DFT results

formula & symmetry & system & method & remark & mean atomic volume [A^3/atom] & measured \\
\hline
CuAu$_5$ & #10 & - & DFT-PBEsol & - & 16.1 & - \\
antimony trisulfide & #14 & - & r2SCAN+rVV10 & - & 26.1 & Sb2S3 (Pnma): volume 24.25 Å³/atom (diffraction) \\
W$_2$Mo$_2$Si$_7$Ge & #107 & at 3 GPa & DFT-r2SCAN & - & 13.4 & - \\
Ni$_{15}$Ti$_4$O$_{24}$ & #164 & - & r2SCAN+U & - & 10.1 & - \\
Tl$_3$SmY$_2$Se$_6$ & #12 & - & r2SCAN+rVV10 & - & 28.9 & - \\
Tl$_2$AgCuBr$_6$ & #14 & - & r2SCAN+U+rVV10 & - & 27.9 & - \\
FeB-type YPt & Pnma & - & PBE0 & - & 22.1 & - \\
DyAuGe & P63mc & - & DFT-r2SCAN & - & 20.7 & volume 20.46 Å³/atom (diffraction) \\
LaFe$_2$PN & #63 & - & DFT-r2SCAN & - & 14.5 & - \\
Ta$_5$NbC$_3$ & #8 & - & PET-OMAD-S (machine-learned potential) & - & 13.7 & - \\
PbSn$_2$CdS$_4$ & #10 & - & DFT-PBEsol & - & 23.3 & - \\
MgZn$_5$O$_6$ & #164 & at 3 GPa & PET-OMat-S (machine-learned potential) & - & 9.9 & - \\
HgZn$_3$S$_3$Se & #160 & - & PET-OMat-S+D3(BJ) (machine-learned potential) & - & 21.7 & - \\
Mg3HfTi2Ir3Al3 & Imm2 & - & DFT-r2SCAN & - & 15.5 & - \\
La2YAg & I4/mmm & - & DFT-PBEsol & - & 28.8 & - \\
PbGeP$_2$ & #122 & - & DFT-PBEsol & - & 23.0 & - \\
MnInO(AsO$_4$) & #9 & - & r2SCAN+U+rVV10 & - & 13.0 & - \\
Zr$_2$Ru$_3$NiSi$_2$Ge & #38 & - & DFT-HSE06 & - & 14.9 & - \\
WMoSn & #139 & at 4.5 GPa & SevenNet-0 (machine-learned potential) & - & 18.8 & - \\
ordered Sn$_{0.5}$Ge$_{0.5}$Se & #123 & - & SCAN & - & 24.7 & - \\
Y4AsBiSb2 & Cmmm & -2.4% biaxial strain in the (001) plane & DFT-HSE06 & - & 27.8 & - \\
As$_5$P & #39 & - & PET-MAD-S 1.6+D3(BJ) (machine-learned potential) & doubtful: it relaxed to a cell whose proportions differ from the given one's by over 8% & 22.9 & - \\
Ni$_2$BiS & #122 & - & DFT-r2SCAN & - & 18.0 & - \\
HfIr5Ga2 & I4/mmm & - & DFT-r2SCAN & - & 14.6 & - \\
V2GaAl20 & Fd-3m & - & DFT-r2SCAN & - & 16.1 & - \\
Rb2Ca2AsSb & P4mm & - & r2SCAN+SOC & - & 38.1 & - \\
TaNiGe & #189 & - & DFT (LDA) & - & 13.7 & - \\
Cr$_3$WB$_4$ & #7 & -1.2% biaxial strain in the (001) plane & DFT-r2SCAN & - & 8.7 & - \\
sodium actinium uranium sulfide (Na3Ac3US8) & R-3m, rhombohedral & - & r2SCAN+rVV10 & - & 27.8 & - \\
Hg$_7$InS$_6$Cl$_5$ & #2 & - & vdW-DF2 & - & 29.0 & volume 25.02 Å³/atom (293 K, diffraction) \\
hafnium lead nitride (Hf2PbN) & P6_3/mmc, hexagonal & - & DFT (LDA) & - & 16.5 & - \\
Ag2ZnGeTe4 & I-42m & - & DFT-HSE06 & - & 30.9 & - \\